compound; symmetry; experiment; method; remark; formation energy per atom [eV per atom]
TiNbSb; P4/nmm; -; optB88-vdW; -; -0.19
orthorhombic Ca3MnP3; Imm2, orthorhombic; -; r²SCAN; -; -1.12
orthorhombic Bi2SnO5; Cmc2_1, orthorhombic; -; LDA; doubtful: it includes the strain energy of another functional's geometry; -1.58
rhombohedral KNbO3; R3m; KNbO3 (orthorhombic perovskite, Amm2): formation enthalpy -1336 kJ/mol (powder, 298 K, oxide melt solution calorimetry with thermochemical cycle); LDA; -; -2.91